Computed values

B3LYP predicts that rock-salt NaF (space group Fm-3m) has a high-frequency relative permittivity of 1.77. In the lab, it shows an electronic permittivity of 1.7 (table mostly at 300 K).

DFT-HSE06 predicts that Ca3Co2O6 (space group C2/c, no. 15) has a high-frequency relative permittivity of 4.70, a refraction index of 2.17, a birefringence Δn of 0.370, a sub-gap reflectivity R of 0.136 and an electronic polarizability of 16.2 Å³ per formula unit.

DFT-r2SCAN gives ScF3 (space group R-3c) a high-frequency relative permittivity of 2.15, a lattice contribution to the permittivity ε_latt of 5.35, a refraction index of 1.47, a birefringence Δn of 0.003, a sub-gap reflectivity R of 0.036 and an electronic polarizability of 4.22 Å³ per formula unit. Experimentally, ScF3 (Pm-3m) has a refractive index of 1.401 (at 589 nm, only one index listed).

DFT-PBEsol gives diopside (CaMgSi2O6) (space group C2/c) a high-frequency relative permittivity of 3.06.

r²SCAN and r²SCAN+rVV10 predicts that BaSr2CaSe4 (space group P2/m, no. 10) has a high-frequency relative permittivity of 4.86, a lattice contribution to the permittivity ε_latt of 6.94, a refraction index of 2.21, a birefringence Δn of 0.006, a sub-gap reflectivity R of 0.141 and an electronic polarizability of 33.1 Å³ per formula unit.

DFT-r2SCAN gives CuAuAl2O4 (space group P-6m2, no. 187) a high-frequency relative permittivity of 6.51, a lattice contribution to the permittivity ε_latt of 4.00, a refraction index of 2.55, a birefringence Δn of 0.522, a sub-gap reflectivity R of 0.191 and an electronic polarizability of 13.0 Å³ per formula unit.

DFT-HSE06 gives Na2ZrGe2O7 (space group P-1, no. 2) a high-frequency relative permittivity of 3.01, a refraction index of 1.74, a birefringence Δn of 0.064, a sub-gap reflectivity R of 0.072 and an electronic polarizability of 15.5 Å³ per formula unit.

DFT-r2SCAN predicts that Al2SnO(BO3)2 (space group R32) has a high-frequency relative permittivity of 2.89, a lattice contribution to the permittivity ε_latt of 7.65, a refraction index of 1.70, a birefringence Δn of 0.134, a sub-gap reflectivity R of 0.067 and an electronic polarizability of 15.4 Å³ per formula unit.

DFT-HSE06 gives Ba2Ru3O10 (space group C2/m, no. 12) a high-frequency relative permittivity of 6.85, a refraction index of 2.62, a birefringence Δn of 0.940, a sub-gap reflectivity R of 0.200 and an electronic polarizability of 33.7 Å³ per formula unit.

DFT-r2SCAN predicts that K2PdO2 (space group Immm, no. 71) has a high-frequency relative permittivity of 4.03, a lattice contribution to the permittivity ε_latt of 4.63, a refraction index of 2.01, a birefringence Δn of 0.493, a sub-gap reflectivity R of 0.112 and an electronic polarizability of 9.65 Å³ per formula unit.

DFT-r2SCAN gives NaHg2O2I (space group P6222) a high-frequency relative permittivity of 4.85, a lattice contribution to the permittivity ε_latt of 4.72, a refraction index of 2.20, a birefringence Δn of 0.219, a sub-gap reflectivity R of 0.141 and an electronic polarizability of 17.6 Å³ per formula unit.

DFT-HSE06 gives K2MgB4N4H20 (space group I41/a) a high-frequency relative permittivity of 2.33, a refraction index of 1.53, a birefringence Δn of 0.004, a sub-gap reflectivity R of 0.043 and an electronic polarizability of 22.3 Å³ per formula unit.

DFT-HSE06 gives Y2WO6 (space group P2_12_12_1, no. 19) a high-frequency relative permittivity of 4.04, a refraction index of 2.01, a birefringence Δn of 0.007, a sub-gap reflectivity R of 0.112 and an electronic polarizability of 14.0 Å³ per formula unit.

DFT-r2SCAN gives RhAsP (space group P21/c) a high-frequency relative permittivity of 21.5, a lattice contribution to the permittivity ε_latt of 6.57, a refraction index of 4.64, a birefringence Δn of 0.311, a sub-gap reflectivity R of 0.417 and an electronic polarizability of 10.2 Å³ per formula unit.

r²SCAN+U and PBEsol+U gives V3O5 (space group P2/c, no. 13) a high-frequency relative permittivity of 10.3, a lattice contribution to the permittivity ε_latt of 10.3, a refraction index of 3.21, a birefringence Δn of 0.419, a sub-gap reflectivity R of 0.275 and an electronic polarizability of 14.9 Å³ per formula unit. In experiments on it, the electronic permittivity is 3.3 (semiconducting low-temperature phase, single crystal, 296 K, reflectance spectra).

DFT-HSE06 gives CaCoF6 (space group R-3, no. 148) a high-frequency relative permittivity of 2.48, a refraction index of 1.58, a birefringence Δn of 0.012, a sub-gap reflectivity R of 0.050 and an electronic polarizability of 8.28 Å³ per formula unit.

r²SCAN and r²SCAN+rVV10 predicts that AsPS3 (space group Ima2, no. 46) has a high-frequency relative permittivity of 4.92, a lattice contribution to the permittivity ε_latt of 1.88, a refraction index of 2.22, a birefringence Δn of 0.538, a sub-gap reflectivity R of 0.143 and an electronic polarizability of 18.4 Å³ per formula unit.

DFT-r2SCAN predicts that Hf2N2S (space group Immm, no. 71) has a high-frequency relative permittivity of 7.09, a lattice contribution to the permittivity ε_latt of 18.8, a refraction index of 2.66, a birefringence Δn of 0.435, a sub-gap reflectivity R of 0.206 and an electronic polarizability of 13.3 Å³ per formula unit.

r²SCAN0 gives perovskite KMgF3 a high-frequency relative permittivity of 1.96. Measurements on KMgF3 (Pm-3m) find an electronic permittivity of 1.85 (single crystal, infrared reflectivity at room temperature).

DFT-HSE06 gives beta-K2CO3 a high-frequency relative permittivity of 2.24, a refraction index of 1.50, a birefringence Δn of 0.118, a sub-gap reflectivity R of 0.040 and an electronic polarizability of 6.50 Å³ per formula unit. In experiments on K2CO3 (phase not stated), the refractive index is 1.531 (anisotropic crystal).

DFT-r2SCAN gives half-Heusler TiCoSb a high-frequency relative permittivity of 18.4, a lattice contribution to the permittivity ε_latt of 11.0, a refraction index of 4.29, a birefringence Δn of 0.000, a sub-gap reflectivity R of 0.387 and an electronic polarizability of 10.2 Å³ per formula unit.

DFT-r2SCAN gives CdBeSe2 (space group I-42d, no. 122) a high-frequency relative permittivity of 6.14, a lattice contribution to the permittivity ε_latt of 3.33, a refraction index of 2.48, a birefringence Δn of 0.093, a sub-gap reflectivity R of 0.181 and an electronic polarizability of 13.4 Å³ per formula unit.

HSE06, on the structure from r²SCAN+U predicts that Ca2CrVO6 (space group P2_1/c, no. 14) has a high-frequency relative permittivity of 6.10.

DFT-r2SCAN predicts that alpha-LiGaO2 has a high-frequency relative permittivity of 3.46, a lattice contribution to the permittivity ε_latt of 11.8, a refraction index of 1.86, a birefringence Δn of 0.148, a sub-gap reflectivity R of 0.091 and an electronic polarizability of 3.79 Å³ per formula unit. In experiments on LiGaO2 (Pna21), the electronic permittivity is 2.931 (along b, ellipsometry) and the refractive index is 1.7768 (single crystal, at 500 nm, middle principal value).